First-principles data

Crystal & Symmetry & Case & Theory & Result & measured \\
\hline
monoclinic cesium potassium bismuth chloride (Cs$_{2}$KBiCl$_{6}$) & P2$_{1}$/c & - & r²SCAN+rVV10 & theoretical minimum vertical gap between the valence and conduction bands 4.49 eV; theoretical band gap with SOC 3.39 eV & Cs2KBiCl6 (Fm-3m): optical gap 3.35 eV (powder, diffuse reflectance) \\
monoclinic gallium monosulfide (GaS) & C2/m & freestanding sheet, 3-layer slab & rVV10 & cleaving energy 0.36 J/m² & - \\
hexagonal strontium zinc aluminum germanide (Sr$_{3}$ZnAl$_{3}$Ge$_{2}$) & P$\bar{6}$2m & - & DFT (r2SCAN) & width of the photon-energy range with hyperbolic dispersion 0.00 eV; average interband ε₂ between 800 and 2500 nm 29 & - \\
orthorhombic potassium iron chloride (K$_{6}$FeCl$_{8}$) & Immm & - & r²SCAN+U+rVV10 & mean Bader basin volume V$_{Bader}$ of K 21.1 Å³; mean Bader basin volume V$_{Bader}$ of Fe 11.5 Å³; mean Bader basin volume V$_{Bader}$ of Cl 34.9 Å³ & - \\
aluminum chloride & P2$_{1}$/c & 8 GPa & DFT (LDA) & effective mass of electrons 0.74 m0 & - \\
monoclinic platinum gallium silicide (Pt$_{3}$Ga$_{5}$Si) & C2/c & - & DFT (r2SCAN) & elastic modulus c$_{11}$ 164 GPa; elastic modulus c$_{12}$ 132 GPa; elastic modulus c$_{13}$ 122 GPa; elastic modulus c$_{22}$ 161 GPa; elastic modulus c$_{23}$ 128 GPa; elastic modulus c$_{33}$ 172 GPa & - \\
rhombohedral Sr-Ca-Mg-Ag compound SrCa$_{2}$MgAg$_{4}$ & R$\bar{3}$m & - & DFT (r2SCAN) & ρλ product along the least favorable axis 19.2 ×10⁻¹⁶ Ω m² & - \\
tetragonal thorium silicide (Th$_{3}$Si$_{2}$) & P4/mbm & - & optB88-vdW & volume per atom 25.8 Å³ per atom & volume 25.50 Å³/atom (diffraction) \\
hexagonal O$_{3}$SbTl & P6$_{3}$22 & - & r²SCAN+rVV10 & Sb 5p orbital occupancy per atom 1.1; centroid of the occupied Sb 5p PDOS (E$_{VBM}$ = 0) -5.32 eV; O 2p orbital occupancy per atom 5.0; centroid of the occupied O 2p PDOS (E$_{VBM}$ = 0) -3.33 eV & - \\
tetragonal Cd$_{2}$GeSe$_{4}$ & I$\bar{4}$ & - & Boltzmann equation in r²SCAN+rVV10 & fractional contribution of intermode tunnelling to κ$_{ph}$ at T = 300 K from the phonon Boltzmann equation in r2SCAN 1.61 %; anisotropy factor κ$_{lat}$(max)/κ$_{lat}$(min) at T = 300 K from the BTE with the r2SCAN meta-GGA 1.60; worst-direction phonon thermal conductivity k$_{ph}$ at 300 K (Boltzmann transport, r2SCAN) 2.57 W m-1 K-1; mean fractional phonon linewidth at T = 300 K from r²SCAN Boltzmann transport calculations 1.14 %; isotropically averaged lattice contribution to the thermal conductivity at 300 K (vdW-corrected r2SCAN) 3.61 W m-1 K-1 & - \\
hexagonal chromium dinitride (CrN$_{2}$) & P$\bar{6}$m2 & - & SevenNet-l3i5 (machine-learned potential) & C$_{44}$ 85.44 GPa; Voigt-Reuss-Hill Poisson ratio ν$_{VRH}$ 0.341; polycrystalline P-wave velocity 9.428 km s⁻¹; transverse elastic wave velocity in the polycrystal 4.626 km s⁻¹; Debye temperature from elastic wave velocities 778.3 K & - \\
LaIn2 & Cmmm & - & r²SCAN+SOC & theoretical electronic band gap 0.00 eV & - \\
orthorhombic Mg-Ru-Zn compound Mg$_{2}$RuZn & Imm2 & - & DFT (r2SCAN) & imaginary part of the dielectric constant due to interband transitions at 0.5 eV 26; imaginary part of the dielectric constant due to interband transitions at 0.75 eV 21; imaginary part of the dielectric constant due to interband transitions at 1 eV 18; imaginary part of the dielectric constant due to interband transitions at 1.25 eV 20; imaginary part of the dielectric constant due to interband transitions at 1.5 eV 17; imaginary part of the dielectric constant due to interband transitions at 2 eV 14 & - \\
Ti4MoNi3 & Cmcm & - & DFT-PBEsol & volume per atom 13.7 Å³ per atom & - \\
monoclinic Sr-Zn-Al compound Sr$_{2}$Zn$_{3}$Al & Cm & - & DFT (r2SCAN) & dip position in the reflection spectrum 420 nm; reflectance at the dip 51 % & - \\
Cu3In2(PO4)4 & P21/c & - & DFT (r2SCAN) & bulk modulus B$_{0}$ 96 GPa & - \\